How well do first-principles methods describe δ-AuSn (P63/mmc)?

Resistivity at 300 K. Calculations give 12 μΩ cm with PBEsol + spin-orbit coupling, 11.87 μΩ cm with r2SCAN and 10.85 μΩ cm with PBEsol. Measurements give 10 μΩ cm (nickel arsenide structure, 298 K, approximate), 11.1 μΩ cm (298 K) and 8 μΩ cm (298 K).

Lattice constant c. Calculations give 5.537 Å with HSEsol, 5.659 Å with PBE, 5.505 Å with LDA, 5.551 Å with HSE06, 5.6 Å with PBE0, 5.636 Å with vdW-DF3-opt2, 6.039 Å with vdW-DF2, 5.703 Å with revPBE, 5.577 Å with OFR2, 5.539 Å with PBEsol, 5.596 Å with r2SCAN, 5.589 Å with vdW-DF-cx, 5.52 Å with HSE06+D3 and 5.586 Å with revPBE+D3. Experiment gives 5.517 Å (δ), 5.53 Å (NiAs type), 5.522 Å (B8_1) and 5.523 Å (NiAs (B8) type, powder, X-ray diffraction).

Entropy at 300 K. Calculations give 97.54 J/(K mol AuSn) with PBEsol. Experiment gives 23.22 cal/(mol K) (standard entropy, 298.15 K) and 93.7 J/(mol K) (standard entropy, 298 K).

Density. Calculations give 11.63 g/cm³ with PBEsol, 11.2 g/cm³ with rev-vdW-DF2, 11.93 g/cm³ with LDA, 10.98 g/cm³ with PBE, 11.39 g/cm³ with r2SCAN and 11.59 g/cm³ with r²SCAN+rVV10. Measurements give 11.6 g/cm³ (NiAs type).

Volume. Calculations give 23.85 Å³/atom with MACE-MPA-0 (machine-learned potential), 23.01 Å³/atom with HSE06, 26.07 Å³/atom with BLYP, 22.54 Å³/atom with PBEsol, 22.18 Å³/atom with SOGGA, 23.14 Å³/atom with PBE0, 22.85 Å³/atom with PBE+D3, 22.45 Å³/atom with revTPSS, 22.96 Å³/atom with PET-MAD-S 1.6 (machine-learned potential), 23.69 Å³/atom with r²SCAN-L, 22.4 Å³/atom with TM, 21.97 Å³/atom with LDA, 22.32 Å³/atom with MS1 and 23.89 Å³/atom with PBE. Measurements give 22.35 Å³/atom (diffraction).

Lattice constant a. Calculations give 4.413 Å with PBE, 4.365 Å with optB86b-vdW, 4.336 Å with PBEsol, 4.292 Å with LDA, 4.368 Å with MS2, 4.371 Å with HSE06, 4.46 Å with BEEF-vdW, 4.328 Å with r²SCAN+rVV10, 4.448 Å with revPBE, 4.338 Å with r²SCAN0, 4.321 Å with HSEsol, 4.308 Å with SCAN, 4.368 Å with PBE0 and 4.358 Å with r2SCAN. In the lab it is 4.323 Å (δ), 4.32 Å (NiAs type) and 4.31 Å (NiAs type).